## Ca2WO5 (space group P21/c)
DFT (r2SCAN) results
remark: has imaginary modes
electronic permittivity: 4.20
refractive index: 2.05
birefringence: 0.044
reflectance below the gap: 0.118
electronic polarisability: 12.6 Å³ per formula unit
highest polar longitudinal frequency: 804 cm-1

## α-CsCl (space group Pm-3m)
r2SCAN and r2SCAN+rVV10 results
electronic permittivity: 2.77
ionic permittivity: 3.91
refractive index: 1.66
birefringence: 0.000
reflectance below the gap: 0.062
electronic polarisability: 6.04 Å³ per formula unit
observed: electronic permittivity = 2.6, refractive index = 1.651 (at 480.01 nm)

## monoclinic bismuth disulfide (space group P2_1)
hybrid DFT (HSE06) results
electronic permittivity: 11.3
refractive index: 3.36
birefringence: 0.246
reflectance below the gap: 0.293
electronic polarisability: 13.3 Å³ per formula unit

## Ba2VO4 (space group P21/c)
r2SCAN+U and HSE06 results
electronic permittivity: 3.69
ionic permittivity: 14.1
refractive index: 1.92
birefringence: 0.052
reflectance below the gap: 0.100
electronic polarisability: 13.7 Å³ per formula unit

## tetragonal PdTl2Cl4 (space group P4/mmm)
r2SCAN and r2SCAN+rVV10 results
electronic permittivity: 3.81
ionic permittivity: 6.23
refractive index: 1.95
birefringence: 0.083
reflectance below the gap: 0.104
electronic polarisability: 23.9 Å³ per formula unit

## rhombohedral Ga2HgSe2 (space group R-3m)
DFT (r2SCAN) results
electronic permittivity: 7.23

## rhombohedral BiAgBa3O6 (space group R-3c)
hybrid DFT (HSE06) results
electronic permittivity: 4.06
refractive index: 2.02
birefringence: 0.082
reflectance below the gap: 0.113
electronic polarisability: 23.2 Å³ per formula unit

## orthorhombic CaZrO3 (space group Pnma)
hybrid DFT (HSE06) results
electronic permittivity: 4.01
refractive index: 2.00
birefringence: 0.017
reflectance below the gap: 0.111
electronic polarisability: 7.71 Å³ per formula unit
observed: refractive index = 2.06 (orthorhombic perovskite, at 589 nm, greatest principal value)